First-principles data

With DFT-PBEsol, we obtain for ordered Zr<sub>0.5</sub>Ti<sub>0.5</sub>N [P-6m2] an average DOS within approximately ±0.2 eV of the Fermi level of 0.272 states/eV per atom, a Fermi-surface average of v<sub>F</sub> of 4.300 10⁵ m/s, a free-carrier plasma energy averaged over all directions of 4.447 eV, a basal-plane Drude plasma energy ħω_p of 3.486 eV, an intraband plasma energy for polarisation parallel to the c axis of 5.918 eV and a product of resistivity and electron mean free path, averaged over directions of 14.11 10⁻¹⁶ Ω m².
With PET-OMat-S+D3(BJ) (machine-learned potential), we obtain for a 2D slab of PbHgTe<sub>2</sub> [R3m] (1 monolayer) a cleaving energy of 0.35 J m⁻².
With DFT (r2SCAN), we obtain for Sr<sub>5</sub>Ti<sub>2</sub>O<sub>9</sub> [I4/mmm] a mass per unit volume of 4.97 g/cm^3, a decomposition energy ΔE<sub>d</sub> (compound minus competing phases) of 10 meV per atom and a cohesive energy per atom of 6.02 eV per atom.
Calculations on the (111) surface of ZrAsS [P4/nmm] with r2SCAN+rVV10 yield an E<sub>vac</sub> − E<sub>F</sub> of 3.81 eV.
Calculations on Ni3Si [Pm-3m] (+1.6% uniaxial strain along [111], other dimensions held) with DFT-PBEsol (remark: doubtful) yield an average DOS within approximately ±0.2 eV of the Fermi level of 0.466 states/eV per atom.
With r2SCAN, of the electrons alone, at long wavelengths, we obtain for Rb2LiGaF6 [Fm-3m] a n of 1.480 and a birefringence of 0.000.
With HSE06@PBE, we obtain for cristobalite-type boron orthophosphate [I-4] (+0.5% equibiaxial strain in (001)) a computed smallest direct gap of 9.744 eV.
Calculations on Mg5As2O10 [P-1] with DFT-PBE yield a K<sub>0</sub> of 107 GPa.
When Li2MgSiO4 (P21/c) is measured, the volume is 10.51 Å³/atom (diffraction). Calculations on lithium magnesium orthosilicate [I-42m] with r2SCAN+U yield a volume per atom of 10.0 Å³ per atom.
With DFT-PBEsol, we obtain for Fe<sub>3</sub>Co<sub>3</sub>Pd<sub>2</sub>PtNi<sub>3</sub> [Pm] a net magnetization of 1.32 Bohr magnetons per atom.
Calculations on Ge<sub>5</sub>Si [P3m1] (+0.75% equibiaxial strain in (11-20)) with PBE0 yield a computed band gap E<sub>g</sub> of 1.53 eV.
Calculations on NiFeF<sub>6</sub> [P2<sub>1</sub>/c] with r2SCAN+U yield a volume per atom of 11.6 Å³ per atom.
With WC, we obtain for hexagonal close-packed lanthanum metal (-2.25% equibiaxial strain in (10-10)) (remark: doubtful) a Fermi-surface average of v<sub>F</sub> of 3.061 10⁵ m/s.
Calculations on GeFe4O7 [P3] with PBE+U yield a maximum local spin moment of 4.230 μB.
With DFT-PBEsol, we obtain for Li12Zn3Al3Sn2 [R3m] (wavelength: 800, thickness: 10) a lowest plasma energy ħω_p over all polarisations of 3.82 eV, a ratio of the two largest principal plasma energies (smaller/larger) of 1, a transparency bandwidth above the lowest plasmon energy of 0.00 eV, a spectral reflectance at 800 nm of 81 %, a −ε<sub>1</sub>/ε<sub>2</sub> at 800 nm of 2.45 and a CIE L* of 64.
Calculations on a neutral Cd vacancy defect in ordered Cd<sub>0.5</sub>Zn<sub>0.5</sub>Se [Pmc2<sub>1</sub>] (32 atoms per supercell) with DFT-PBE (remark: doubtful: the moment doesn't fit the electron count, so bands are partly filled on this k-mesh) yield a cell spin magnetic moment of 1.245 μB and a maximum local spin moment of 0.134 μB.
Experimentally, unstrained LaAuGe (P63mc) has a volume of 23.45 Å³/atom (diffraction). Calculations on LaAuGe [P6<sub>3</sub>mc] (+1.5% equibiaxial strain in (0001)) with r2SCAN+SOC yield a volume per atom of 24.1 Å³ per atom.
With HSE06@PBE, we obtain for BaSrMg<sub>4</sub>P<sub>4</sub> [P-3m1] a computed band gap E<sub>g</sub> of 1.89 eV.
With hybrid DFT (HSE06), we obtain for silver(I) hydrosulfide [Aem2] a computed band gap E<sub>g</sub> of 2.90 eV.
Calculations on Tl<sub>2</sub>PbSiTe<sub>4</sub> [I-42m] with r2SCAN+rVV10 yield an E<sub>f</sub> of -0.30 eV per atom.
Calculations on GaGeS [R-3m] with r2SCAN+rVV10 yield a computed smallest valence-to-conduction band separation at the same k-point of 0.40 eV.
Calculations on HfNbCN [P3m1] with DFT (r2SCAN) yield an E<sub>f</sub> of -1.21 eV per atom.
With PET-OMAD-S (machine-learned potential), we obtain for Na4HCl3 [Pm-3m] a K<sub>0</sub> of 26 GPa.
Experiment gives HgGa2Te4 (I-4) a density of 6.481 g/cm³ (tetragonal defect chalcopyrite type, X-ray density) and a = 6.025 Å (tetragonal defect chalcopyrite type). Calculations on defect chalcopyrite HgGa2Te4 [I-4] with DFT-PBEsol yield a mass per unit volume of 6.440 g/cm^3, an avg. NN distance r<sub>NN</sub> of 2.661 Å, a lattice parameter a of 6.095 Å, a c of 11.80 Å and a ⟨d⟩ from the Hg site to its 4 NNs of 2.816 Å.
Calculations on CdBF<sub>4</sub> [C2/m] with DFT (r2SCAN) yield a mass per unit volume of 3.87 g/cm^3 and a cohesive energy per atom of 4.49 eV per atom.
Calculations on Cs2KSc3Hf2S10 [C2/m] with r2SCAN+rVV10 yield a lowest optical phonon frequency at Γ of 19 cm^-1 and a highest Γ-point phonon frequency including LO–TO splitting of 369 cm^-1.
Calculations on Li<sub>2</sub>SrZrF<sub>8</sub> [I-4] with DFT (r2SCAN) yield a mean κ<sub>lat</sub> at 300 K with no phonon–isotope scattering (r2SCAN phonon BTE) of 2.55 W/(m K) and a r2SCAN BTE 4ph share of heat-carrying phonon scattering at T = 300 K of 10 %.
With DFT (r2SCAN), we obtain for CsKTe [Pnma] a mass per unit volume of 3.58 g/cm^3, a decomposition energy ΔE<sub>d</sub> (compound minus competing phases) of -31 meV per atom and a cohesive energy per atom of 2.53 eV per atom.
Calculations on HgSi<sub>2</sub>O<sub>4</sub> [Imma] with DFT (r2SCAN) yield a mass per unit volume of 4.68 g/cm^3, a decomposition energy ΔE<sub>d</sub> (compound minus competing phases) of 47 meV per atom and a cohesive energy per atom of 5.57 eV per atom.
Calculations on BaSrBiSb2 [Imm2] with DFT-PBEsol yield an ω<sub>ln</sub> of 6.1 meV, a clean-limit London penetration depth of 75 nm, a clean-limit coherence length of 78 nm, a superconducting gap variation over the Fermi surface of 68 % and a λ⟨ω²⟩ of 66 meV².
With DFT (r2SCAN), we obtain for WMoB [P3m1] a Debye temperature (elastic) of 518.0 K.
With DFT (r2SCAN), we obtain for the ThRhP (10-12) surface [P6<sub>3</sub>/mmc] (remark: on (10−12), nearest to Rh) a final-state energy for CH<sub>4</sub> dissociation onto adjacent sites (r2SCAN) of -0.46 eV.